Computed values

| crystal | symmetry | case | functional | remark | result | lab value |
|---|---|---|---|---|---|---|
| cubic Ag$_{3}$AsO$_{4}$ | P$\bar{4}$3n | free carriers (electrons) | HSE06 with spin–orbit coupling | - | maximum PF/τ at room temperature 2.3 ×10¹⁰ W/(m K² s); maximum PF/τ at 600 K 6.5 ×10¹⁰ W/(m K² s); maximum PF/τ at 900 K 12 ×10¹⁰ W/(m K² s) | - |
| monoclinic Sr$_{3}$OTe$_{2}$ | C2/c | - | HSE06 | - | calculated band gap E$_{g}$ 3.30 eV | - |
| triclinic Pb$_{4}$BiO$_{4}$(PO$_{4}$) | P$\bar{1}$ | - | r2SCAN+rVV10 | - | stiffness coefficient c$_{11}$ 99.5 GPa; stiffness coefficient c$_{12}$ 45.6 GPa; stiffness coefficient c$_{13}$ 27.8 GPa; stiffness coefficient c$_{22}$ 150 GPa; stiffness coefficient c$_{23}$ 33.6 GPa; stiffness coefficient c$_{33}$ 67.5 GPa | - |
| Ir(111) [Fm$\bar{3}$m] deposited on GeO$_{2}$(10$\bar{1}$1) [P3$_{1}$21] | - | - | r2SCAN+rVV10 | - | minimum interfacial distance 1.98 angstrom | - |
| orthorhombic CrPO$_{4}$ | Cmcm | under 15 GPa pressure | r²SCAN | - | lattice parameter along the a axis 5.121 angstrom; cell parameter along the b axis 7.428 angstrom; lattice parameter c 5.905 angstrom; crystallographic density D$_{x}$ 4.345 g cm⁻³; average nearest-neighbor distance ⟨d$_{NN}$⟩ 1.585 angstrom; mean Cr-site bond distance (CN = 6) 1.952 angstrom | CrPO4 (Cmcm): a = 5.165, b = 7.75, c = 6.131 Å (on the paper's own axes) |
| HgCdGe2O6 | C2/c | - | HSE06 | - | calculated E$_{g}$^dir 3.23 eV; calculated E$_{g}$ (with SOC) 3.09 eV; calculated minimum direct band gap with spin-orbit coupling 3.20 eV | - |
| tetragonal Ra$_{3}$Ga$_{2}$O$_{5}$F$_{2}$ | I4/mmm | - | r²SCAN | - | B$_{0}$ 95 GPa | - |
| ferroelectric LiTaO$_{3}$ | - | $\mathrm{Ta_{Li}}$ defect | r2SCAN with HSE06 band edges | further charges may be stable | number of unpaired electrons (q = +4) 0.00; number of unpaired electrons (q = +3) 1; number of unpaired electrons (q = +2) 0.00 | - |
| Mg2Si2AsP3 | C2 | V on Mg's site | HSE06 | - | E(+1/0) - E$_{VBM}$ 0.79 eV; donor ionization energy (+1/0) 1.14 eV | - |
| Ba2GaGeN | P21/m | holes | r2SCAN with spin–orbit coupling | The undoped crystal's own electrons and holes change the coefficient by 10 μV/K or more up to 10¹⁹ per cm³ at 300 K, up to 10²⁰ at 600 K and up to 10²⁰ at 900 K, and the second set's often at heavier doping and lower temperature too. Those values hang on the gap, and on giving electrons and holes the same relaxation time. r2SCAN usually makes a gap too narrow. HSE06 gives these bands a gap of 0.37 eV | Seebeck coefficient at 900 K and a carrier concentration of 1e+18 cm⁻³ 57 uV/K; Seebeck coefficient at 900 K and a carrier concentration of 1e+19 cm⁻³ 71 uV/K; Seebeck coefficient at 900 K and a carrier concentration of 1e+20 cm⁻³ 139 uV/K; Seebeck coefficient at 900 K and a carrier concentration of 1e+21 cm⁻³ 76 uV/K | - |
| BaMnSb | P4/nmm | - | HSE06 | not the ground state; without LO-TO splitting | highest Γ-point phonon frequency 160 cm⁻¹ | - |
| monoclinic Sb$_{2}$Se$_{3}$ | C2/m | - | r2SCAN with spin–orbit coupling | The undoped crystal's own electrons and holes change the coefficient by 10 μV/K or more up to 10¹⁸ per cm³ at 600 K and up to 10¹⁹ at 900 K, and the second set's often at heavier doping and lower temperature too. Those values, of which some even have their sign reversed, hang on the gap, and on giving electrons and holes the same relaxation time. r2SCAN usually makes a gap too narrow. HSE06 gives these bands a gap of 0.75 eV | intrinsic thermopower at room temperature with a scattering rate proportional to the density of states -738 uV/K; intrinsic thermopower at 600 K with a scattering rate proportional to the density of states -393 uV/K; intrinsic thermopower at 900 K with a scattering rate proportional to the density of states -290 uV/K | - |
| monoclinic CuSO$_{4}$ | P2$_{1}$/m | 2D sheet, 2-layer-thick film | r2SCAN+D3(BJ) | not the ground state | energy of cleavage 0.29 J m-2 | - |
| monoclinic Sr$_{2}$YAg$_{5}$S$_{6}$ | C2/m | - | r²SCAN | - | √⟨u²⟩ per Cartesian component for Ag at 0 K 0.052 angstrom; √⟨u²⟩ per Cartesian component for Sr at 0 K 0.045 angstrom; √⟨u²⟩ per Cartesian component for Y at 0 K 0.041 angstrom; √⟨u²⟩ per Cartesian component for S at 0 K 0.054 angstrom | - |
| tetragonal Ti$_{2}$FePt$_{9}$ | P4/mmm | - | r²SCAN | metallic, and in good metals electrons carry most of the heat | B/G 2.30; longitudinal wave velocity 4.77 km s⁻¹; transverse elastic wave velocity v$_{t}$ 2.50 km s⁻¹; v$_{m}$ 2.80 km s⁻¹; Debye characteristic temperature 338 K; minimum lattice contribution to the thermal conductivity 0.90 W m-1 K-1 | - |
| monoclinic La$_{2}$PtSi$_{2}$ | C2/m | - | r²SCAN | - | magnetization M 0.00 μB/atom | - |
| hexagonal Nb$_{4}$InGaB$_{2}$ | P$\bar{6}$m2 | - | r²SCAN | - | optical absorption per unit volume of a small spherical particle in water between 400 and 700 nm 9.8 μm²/μm³; optical absorption per unit volume of a small spherical particle in water between 700 and 1350 nm 5.3 μm²/μm³ | - |
| Ba2InSbO | P21/m | - | r2SCAN+rVV10 shifted to the HSE06 gap | - | long-wavelength refractive index 3.17; electronic dielectric constant 10.1; refractive index at 589 nm 3.38; Δn (long-wavelength limit) 0.622; birefringence Δn at 589 nm 0.960; photon energy hν at the 1 per micron onset of direct absorption 0.68 eV | - |
| orthorhombic HfZn$_{5}$ | Cmmm | - | r²SCAN | metallic, and in good metals electrons carry most of the heat | B/G 1.92; longitudinal wave velocity 4.43 km s⁻¹; transverse elastic wave velocity v$_{t}$ 2.46 km s⁻¹; v$_{m}$ 2.74 km s⁻¹; Debye characteristic temperature 328 K; minimum lattice contribution to the thermal conductivity 0.84 W m-1 K-1 | - |
| cubic ZnBe$_{3}$Te$_{4}$ | P$\bar{4}$3m | $\mathrm{Zn_{Te}}$ defect | r2SCAN with HSE06 band edges | - | FWHM at room temperature of the luminescence from hole capture by a centre of charge -1 0.32 eV | - |
| NiAs-type BaO | P63/mmc | +2.4% uniaxial strain along [1-100] | PBEsol+D3(BJ)+SOC | - | lowest optical phonon frequency at Γ (imaginary shown as negative) 85.41 cm⁻¹ | - |
| trigonal AgSn$_{2}$Te$_{3}$ (01$\bar{1}$2) | P$\bar{3}$m1 | - | r2SCAN+rVV10 | - | WF 4.68 eV | - |
| orthorhombic RbLiBr$_{2}$ | Cmcm | - | HSE06 | - | electronic dielectric constant 2.62; refractive index 1.62; birefringence 0.004; reflectivity below the band gap 0.056; clamped-ion polarisability 10.3 Å³ per formula unit | - |
| monoclinic CsRbNaI$_{3}$ | P2$_{1}$/m | - | r2SCAN+rVV10 | - | convex hull distance ΔE$_{hull}$ 33 meV atom⁻¹; cohesive energy of the solid 2.81 eV per atom; crystallographic density D$_{x}$ 3.74 g cm⁻³; ΔE$_{f}$ with SOC -1.614 eV per atom | - |